Na2WO4 (Fd-3m) was studied in r2SCAN, on the structure from r2SCANh, of the electrons alone, at long wavelengths, where its r2SCAN refractive index equals 1.652 and its r²SCAN-calculated refractive index anisotropy Δn equals 0.000. When it is measured, the refractive index is 1.679 (powder, at 589 nm, grain immersion).
Within PET-OMat-S (machine-learned potential), As4CdGe2Sn (P1, #1) is found to have a ΔEf of 0.01 eV per atom.